formula; space group; system; functional; remark; result; experiment
manganese aluminum silicide (MnAlSi); #43; -; r²SCAN+rVV10; -; average volume per atom 12.3 Å^3/atom; -
orthorhombic antimony selenide; #62; -; r²SCAN+rVV10; -; "mh* along the heaviest direction 2.93 m_0; VB1–VB2 splitting at the VBM 0.24 eV; smallest splitting between the lowest and next conduction bands near the conduction band minimum 0.00 eV; minimum energy spacing between the highest and second-highest valence bands near the band edge 0.00 eV; energy separation between the CBM and the opposite-spin conduction band edge 0.00 eV; depth of the highest opposite-spin valence state below the valence band maximum 0.00 eV"; -
silver tin fluoride (AgSnF₇); #2; -; r²SCAN+rVV10; -; "volumetric mass density 4.87 g cm⁻³; decomposition energy (negative if stable) 42 meV atom⁻¹; cohesive energy per atom 3.39 eV/atom"; -
lithium vanadium chloride (LiV₂Cl₆); #163; -; DFT-r2SCAN; -; net spin moment 0.56 Bohr magnetons per atom; -
HfPtS₂Se₂; #156; -; r²SCAN+D3(BJ); -; computed lowest direct band-gap energy E_dir 1.382 eV; -
actinium selenide (AcSe); #225; (1 0 0) facet; DFT-PBE; -; surface energy per unit area 0.45 J/m^2; -
lanthanum monoiodide; #194; -; r²SCAN with the coupling to phonons; -; r2SCAN Sommerfeld coefficient 2.60 mJ/(mol K²); -
CsAlGeO₄; #5; -; a learned potential, which relaxed it where DFT didn't; -; "MLIP-relaxed volume 17.72 Å^3/atom; E_form (relaxed and evaluated with an ML potential) -2.525 eV/atom; energy above hull (E_hull) from relaxation with only a machine learning interatomic potential 112 meV atom⁻¹"; -
calcium rhodium phosphide (CaRh₂P₂); #139; on the lattice of BaRh2P2; DFT-r2SCAN; -; bulk resistivity × MFP, c direction 16.53 10⁻¹⁶ Ω m²; -
α-cristobalite SiO2; P41212; -; DFT-PBEsol; -; directionally averaged hole effective mass (harmonic mean) 1.775 m_0; -
Zr₂Au₂In intermetallic; #127; -; DFT-r2SCAN; -; computed VBM–CBM gap 0.00 eV; -
gallium antimonide; -; -1% biaxial strain in the (110) plane; DFT-PBEsol; -; "GH 31.15 GPa; E_Hill 78.69 GPa; strain energy 2.084 meV atom⁻¹; average in-plane stress (tensile positive) -1.105 GPa; Voigt-Reuss-Hill Poisson ratio ν_VRH 0.263; speed of sound (longitudinal, polycrystalline) 4.139 km/s"; "unstrained GaSb (F-43m): shear modulus = 34.2 GPa (isotropic average of measured elastic constants), longitudinal speed of sound = 4.26 km/s (298 K); unstrained GaSb (sphalerite, F-43m): Young's modulus = 76 GPa, Poisson's ratio = 0.3"
rock-salt ScAs; Fm-3m; +2.4% biaxial strain in the (001) plane; DFT-PBEsol; -; "volumetric mass density 4.828 g cm⁻³; nearest-neighbor distance averaged over all atoms 2.687 Å; smallest first-neighbour distance of arsenic 2.687 Å; longest As–neighbour distance in the first coordination sphere 2.770 Å; out-of-plane strain ε⊥ for the (001) orientation -0.693 %"; -
thallium bismuth oxide (Tl₃BiO₃); #157; -; rev-vdW-DF2; -; "volumetric mass density 7.83 g cm⁻³; decomposition energy (negative if stable) 143 meV atom⁻¹"; -
AcPaO4; R-3m; -; PET-OMat, on slabs that it relaxed and DFT didn't; -; "mean surface energy γ of the equilibrium morphology, with slab geometries optimised by an ML potential alone 0.61 J/m^2; Wulff area fraction of the predominant crystal form, from slabs optimized solely with a machine-learned interatomic potential 96 %; equilibrium crystal shape (ECS) flatness with MLFF-only slab relaxation 1; elongation of the equilibrium crystal shape from slabs relaxed only with a machine-learning interatomic potential 1.84; Wulff shape sphericity from slabs relaxed only with a machine-learned potential 0.78"; -
sodium lithium copper oxide (NaLiCu₂O₄); #2; -; DFT-r2SCAN; -; "volumetric mass density 4.43 g cm⁻³; decomposition energy (negative if stable) 33 meV atom⁻¹; cohesive energy per atom 3.91 eV/atom"; -
sodium zinc arsenide (Na₄ZnAs₂); #166; -; r²SCAN+rVV10; -; "volumetric mass density 2.77 g cm⁻³; decomposition energy (negative if stable) 14 meV atom⁻¹; cohesive energy per atom 2.29 eV/atom"; -
AgAl intermetallic; #141; -; DFT (LDA); -; lowest ω_opt(Γ) (< 0 if imaginary) 104.7 cm⁻¹; -
rock-salt SnTe; Fm-3m; (110) surface; r²SCAN+rVV10; -; surface energy per unit area 0.41 J/m^2; -
iron ruthenium silicide (FeRu₃Si₄); #123; -; DFT-r2SCAN; the magnetic order is undecided; "maximum on-site magnetic moment 0.71 μ_B; magnetic polarization J 0.06 T; absolute spin polarisation at the Fermi level 27 %; ferromagnetic stabilization energy relative to the lowest competing magnetic order 1 meV per magnetic atom"; -
sodium barium oxide (Na₁₀Ba₂O₇); #164; -; DFT-HSE06; -; computed Eg^dir 3.73 eV; -
MoCu intermetallic; #123; -; DFT-PBEsol; doubtful; bulk resistivity at room temperature 10.2 μΩ-cm; -
Ca₂AgAl₃ intermetallic; #166; -; r²SCAN with the coupling to phonons; -; r2SCAN Sommerfeld coefficient 9.25 mJ/(mol K²); -
W₂Os₂Al₁₁ intermetallic; #2; -; DFT-r2SCAN; -; "volumetric mass density 7.65 g cm⁻³; decomposition energy (negative if stable) 39 meV atom⁻¹; cohesive energy per atom 5.11 eV/atom; electronic density of states at the Fermi level N(EF) 0.27 per eV per atom"; -
B2 FeCo; #221; -; DFT-PBE; -; "maximum on-site magnetic moment 2.81 μ_B; magnetic polarization J 2.30 T; absolute spin polarisation at the Fermi level 58 %; ferromagnetic stabilization energy relative to the lowest competing magnetic order 223 meV per magnetic atom"; ordered moment = 2.9 μB (for Fe), saturation magnetisation = 2.433 T (wairauite)
cadmium manganese telluride (CdMnTe₂); #164; (11-20) facet, 8.5 Å film; HSEsol; -; maximum atom-resolved spin moment 4.502 μ_B; -
scandium indium aluminum nitride (ScInAlN₃); #156; +1% uniaxial strain along [0001]; DFT-PBEsol; -; "GH 124.1 GPa; E_Hill 310.4 GPa; second-order elastic constant C11 402.4 GPa; second-order elastic constant C12 132.2 GPa; second-order elastic constant C13 89.78 GPa"; -
neptunium titanium oxide (NpTi₂O₆); #12; -; DFT-r2SCAN; -; ΔHf -3.44 eV/atom; -
Mn2CoNi; P4/mmm; -; DFT-r2SCAN; -; ΔHf -0.25 eV/atom; -
TaMoS4; Pm; -; r²SCAN+rVV10; -; average volume per atom 18.7 Å^3/atom; -
scandium aluminum carbide (ScAlC); #63; -; linear response in PBEsol; -; electron-phonon coupling constant λ 0.14; -
B1 barium sulfide; -; +0.5% biaxial strain in the (001) plane; PBE+D3(BJ)+SOC; doubtful; conduction-band effective mass 0.44 m_0; -